Formula  Symmetry  System  Method  Remark  top zone-centre optical mode [cm^-1]  observed
GaIn2N3  I4/mmm  on the lattice of Sc2GaN3  GGA-PBEsol  without LO-TO splitting  700  -
rutile SnO2  -  -3% biaxial strain in the (001) plane  MACE-MPA-0+D3(BJ) (machine-learned potential)  without LO-TO splitting  784  unstrained SnO2 (rutile, P42/mnm): highest zone-centre phonon = 779.5 cm⁻¹ (powder, 80 K, Raman spectroscopy)
hcp Mg  P63/mmc  -  vdW-DF-C09  without LO-TO splitting  261  highest zone-centre phonon = 7.23 THz (hcp, 290 K, Γ3+ mode, from force-constant fit to measured phonon data)
AlB2-type TaB2  -  +3.6% shear strain between [1-100] and [0001]  r²SCAN  without LO-TO splitting  808  -
RbO3Br  R3m  +1% biaxial strain in the (0001) plane  GGA-PBEsol  without LO-TO splitting  772  -
cubic Li2S  -  at 6 GPa  GGA-PBEsol  without LO-TO splitting  443  Li2S (Fm-3m) at ambient pressure: highest zone-centre phonon = 373 cm⁻¹ (powder, Raman spectroscopy)
SnTiSe4  P3m1  +2.25% uniaxial strain along [0001], other dimensions held  PET-MAD-S 1.6+D3(BJ) (machine-learned potential)  without LO-TO splitting  299  -
Ag2Na  Fd-3m  -  SevenNet-0 (machine-learned potential)  without LO-TO splitting  201  -
Ga2InP3  I-4m2  -  GGA-PBEsol  without LO-TO splitting  357  -
MoVC  P3m1  -  PET-OMat-S (machine-learned potential)  without LO-TO splitting  652  -
AlMoTiC  P6_3mc  -  MACE-MPA-0 (machine-learned potential)  without LO-TO splitting  598  -
Hf2ZrC3  I4/mmm  -  PET-OMAD-S (machine-learned potential)  without LO-TO splitting  601  -
cubic BaF2  -  -  r2SCAN+rVV10  without LO-TO splitting  248  highest zone-centre phonon = 240.9 cm⁻¹ (fluorite, single crystal, 300 K, Raman spectroscopy)
W2BSi  P-6m2  -  r²SCAN  without LO-TO splitting  689  -
AlGaAs2  R-3m  -  GGA-PBEsol  without LO-TO splitting  233  -
Ti2(CN2)N2  P-3m1  -  r2SCAN+rVV10  without LO-TO splitting  2101  -